- K2Sn2O3 (R-3m, hexagonal axes, Z = 3, single crystal, single-crystal X-ray diffraction): cell volume (experimental) 446.8 Å³, or 21.28 Å³ per atom
- AmOI (PbFCl type, P4/nmm, Z = 2): cell volume (experimental) 148.1 Å³, or 24.68 Å³ per atom
- LaRuAsO (ZrCuSiAs type, tetragonal, P4/nmm, Z = 2, 300 K, powder XRD): cell volume (experimental) 144.1 Å³, or 18.01 Å³ per atom
- Ni11As8 (P41212, Z = 4, diffraction): cell volume (experimental) 1031 Å³, or 13.56 Å³ per atom
- PdS (P42/m, Z = 8, diffraction): cell volume (experimental) 274.1 Å³, or 17.13 Å³ per atom
- Ba2Ni3F10 (C2/m, Z = 4, diffraction): cell volume (experimental) 801.5 Å³, or 13.36 Å³ per atom
- Ir (fcc, Fm-3m, 4 atoms per cell): cell volume (experimental) 56.53 Å³, or 14.13 Å³ per atom
- ThZn4 (I4/mmm, 10 atoms per cell, diffraction): cell volume (experimental) 189.1 Å³, or 18.91 Å³ per atom
- Li3PO4 (Pnma, Z = 4, diffraction): cell volume (experimental) 314.6 Å³, or 9.83 Å³ per atom
- Ba14CaN6Na14 (Fm-3m, 140 atoms per cell, 293 K): cell volume (experimental) 5731 Å³, or 40.93 Å³ per atom
- Rh2O3 (Pbcn, 20 atoms per cell, diffraction): cell volume (experimental) 201.4 Å³, or 10.07 Å³ per atom
- Mg2TiO4 (qandilite, Fd-3m, Z = 8, powder, 298 K, average of database entries): cell volume (experimental) 602.1 Å³, or 10.75 Å³ per atom
- Cs2KTiF6 (cubic elpasolite, Fm-3m, 40 atoms per cell): cell volume (experimental) 758.6 Å³, or 18.96 Å³ per atom
- InN (wurtzite, P63mc, 4 atoms per cell, powder X-ray diffraction): cell volume (experimental) 61.51 Å³, or 15.38 Å³ per atom
- BaPuO3 (cubic, Pm-3m, 5 atoms per cell): cell volume (experimental) 82.71 Å³, or 16.54 Å³ per atom
- Nd2Te2W2O13 (P-1, Z = 2, 293 K, diffraction): cell volume (experimental) 522.5 Å³, or 13.75 Å³ per atom
- EuB3O6 (C2/c, 40 atoms per cell, 293 K, diffraction): cell volume (experimental) 394.9 Å³, or 9.87 Å³ per atom
- Te2I (Pnma, 24 atoms per cell, diffraction): cell volume (experimental) 863.6 Å³, or 35.98 Å³ per atom
- C10H10Br2HgN6O2 (P-1, 31 atoms per cell, 298 K, diffraction): cell volume (experimental) 377.4 Å³, or 12.17 Å³ per atom
- ThHg2 (P63/mmc, Z = 2, diffraction): cell volume (experimental) 150.7 Å³, or 25.12 Å³ per atom
- Nd2NiO4 (P42/ncm, 28 atoms per cell, diffraction): cell volume (experimental) 362.1 Å³, or 12.93 Å³ per atom
- C8H7CoN3OS2 (P-1, 44 atoms per cell, 298 K, diffraction): cell volume (experimental) 558.5 Å³, or 12.69 Å³ per atom
- Na3PS4 (tetragonal, P-421c, 16 atoms per cell): cell volume (experimental) 342 Å³, or 21.37 Å³ per atom
- C8H10ClNO3 (P-1, 46 atoms per cell, 223 K, diffraction): cell volume (experimental) 462.9 Å³, or 10.06 Å³ per atom
- USb (Fm-3m, Z = 4, diffraction): cell volume (experimental) 235.6 Å³, or 29.45 Å³ per atom
- FeC2S2N2 (C2/m, 14 atoms per cell, 10 K, diffraction): cell volume (experimental) 236.9 Å³, or 16.92 Å³ per atom
- RbAgF3 (I4/mcm, 20 atoms per cell, powder, X-ray diffraction): cell volume (experimental) 338.7 Å³, or 16.94 Å³ per atom
- HgBr2 (Cmc21, 12 atoms per cell): cell volume (experimental) 392.7 Å³, or 32.73 Å³ per atom
- MgAl2O4 (Fd-3m, 56 atoms per cell, diffraction): cell volume (experimental) 527.6 Å³, or 9.42 Å³ per atom
- KMoOPO4Cl (tetragonal, P4/nmm, 18 atoms per cell, 293 K, single crystal XRD): cell volume (experimental) 301.2 Å³, or 16.73 Å³ per atom
- K3Cu3P2 (R-3m, hexagonal axes, Z = 3, diffraction): cell volume (experimental) 564.7 Å³, or 23.53 Å³ per atom
- Tl2HgGeSe4 (tetragonal I-42m, I-42m, 16 atoms per cell, X-ray diffraction): cell volume (experimental) 432.8 Å³, or 27.05 Å³ per atom